Calculations on CuCl (P2_1) (non-spin-polarized) with r2SCAN yield a computed band gap of 1.58 eV. In the lab, CuCl (zincblende, F-43m) shows a band gap of 3.4 eV. Calculations on MgAl6P6Te (P6_3) with r2SCAN yield a density of 2.69 g/cm³ and a cohesive energy of 3.99 eV/atom. With PBE+D3(BJ), we obtain for an atomically thin sheet of NbMo2S3Se3 (Cm) (1 monolayer) a cleavage energy of 0.61 J/m2. Calculations on BaGeTeS (Pmn2_1) with r2SCAN yield a computed Kane energy of the transition across the least direct gap of 1.60 eV. Calculations on MgCuAs (P4mm) with PET-MAD, harmonic (on a structure that the potential relaxed and DFT didn't) yield a lowest optical phonon at Γ (negative if imaginary) by a learned potential of 23 cm⁻¹, a highest phonon at Γ without the LO shift by a learned potential of 290 cm⁻¹, a lowest phonon among the waves that double the cell (negative if imaginary) by a learned potential of -5 cm⁻¹ and a top of the phonon spectrum by a learned potential of 296 cm⁻¹. Calculations on Cs2ZnCoO4 (I-4) with r2SCAN yield a density of 5.18 g/cm³ and a cohesive energy of 3.83 eV/atom. Calculations on Al3P2As (I-4m2) with PET-MAD-S 1.6 (machine-learned potential) yield a bulk modulus of 75 GPa. Calculations on RaSrMg2Se4 (Cm) with PBEsol yield a density of 4.98 g/cm³. Calculations on MgGa2 (P6_3/mmc) with PBEsol with the coupling to phonons yield a Sommerfeld coefficient γ of 3.06 mJ/(mol K²). With r²SCAN+D4, we obtain for AsHBr2 (P2_1) a density of 3.99 g/cm³. With r2SCAN, we obtain for Pd2AgSn6 (Immm) a volume of 23.6 Å³/atom. With r2SCAN, we obtain for CrN (P-6m2) a density of 6.46 g/cm³, a cohesive energy of 4.67 eV/atom and a states at Fermi level of 0.366 per eV per atom. When CrN (fcc, Fm-3m) is measured, the density is 6.14 g/cm³. When CrN (rock-salt, Fm-3m) is measured, the cohesive energy is 5.15 eV per atom. With r2SCAN, we obtain for fcc Al a phonon-limited resistivity at 300 K of 2.1 μΩ cm. When it is measured, the resistivity is 2.66 μΩ cm (fcc, 300 K, eddy current conductivity). With r²SCAN+rVV10, we obtain for ZnAl2Te4 (I-4) a density of 4.91 g/cm³, an energy above competing phases of -24 meV/atom and a cohesive energy of 3.29 eV/atom. Experimentally, it has a density of 4.95 g/cm³ (defect chalcopyrite, structure uncertain). Calculations on Ti2NbAl (Cmcm) with r2SCAN yield a volume of 16.8 Å³/atom. With LDA, we obtain for SrCaHg2O4 (R-3m) an energy of formation of -1.97 eV/atom. With PBEsol, we obtain for scheelite ZrGeO4 a shear modulus (Hill average) of 92.12 GPa, a Young's modulus (Hill average) of 243.0 GPa, an elastic constant C11 of 407.0 GPa, an elastic constant C12 of 174.5 GPa and an elastic constant C13 of 136.8 GPa. With PBEsol, we obtain for Pd2BeAl (Fm-3m) (wavelength: 633, thickness: 10) a yellowness b* of 25, a chroma C* of 26, a share of sunlight that a flat surface absorbs of 25 %, a transmittance of daylight through a film 10 nm thick of 58 %, a width of the hyperbolic range of photon energy of 0.00 eV and a contrast of the reflectance between polarisations at 633 nm of 0 points. With PBEsol, we obtain for SiO2: α-quartz with 1 Al, 1 C and 3 H added, and 2 Si removed, in charge state −1, structure 3092d3 an energy from the start of 0.58 eV. With HSE06, we obtain for Ga4P3SCl (Pnma) a computed least direct gap of 2.56 eV. Calculations on tetragonal LaC2 (I4/mmm) (ε_biax = -1% in the (001) plane) with SevenNet-0 (machine-learned potential) yield a volume of 16.8 Å³/atom. Experiment gives unstrained LaC2 (I4/mmm) a volume of 16.95 Å³/atom (diffraction). With r²SCAN+rVV10, we obtain for SnPO3F3 (P2/c) a volume of 13.8 Å³/atom. Calculations on LiSn4Se8 (F-43m) with r²SCAN+rVV10 yield a volume of 25.7 Å³/atom. Calculations on NaHgO (P4/nmm) with HSE06 yield a computed band gap of 2.59 eV. Calculations on bcc V with MS2 yield a volume of 13.3 Å³/atom. Experiment gives V (Im-3m) a volume of 13.89 Å³/atom (diffraction). Calculations on 6H-CaAlSi (P63/mmc) with r2SCAN yield an energy of formation of -0.44 eV/atom. Calculations on Ba(BH4)Br (R3m) with r²SCAN+rVV10 yield a static permittivity of 7.6. With r2SCAN, we obtain for Sr2In (P6_3/mmc) a density of 4.20 g/cm³, an energy above competing phases of 47 meV/atom and a states at Fermi level of 0.83 per eV per atom. With r²SCAN+D4, we obtain for SiC3H9Cl (P2_1/m) a net moment of 0.00 μB/atom. With r²SCAN+rVV10, we obtain for Ti2CO (R-3m) a density of 5.18 g/cm³, an energy above competing phases of -8 meV/atom, a cohesive energy of 7.10 eV/atom and a states at Fermi level of 0.41 per eV per atom. Calculations on antifluorite Rb2Se (Fm-3m) with PET-OMAD-S (machine-learned potential) yield a bulk modulus of 14 GPa. With PBEsol, we obtain for Rb3KCl4 (Pm-3m) a density of 2.668 g/cm³, a mean distance to the nearest neighbour of 3.240 Å, a lattice constant a of 6.481 Å, a mean distance from K to its 6 nearest neighbours of 3.240 Å and a mean distance from Rb to its 6 nearest neighbours of 3.240 Å.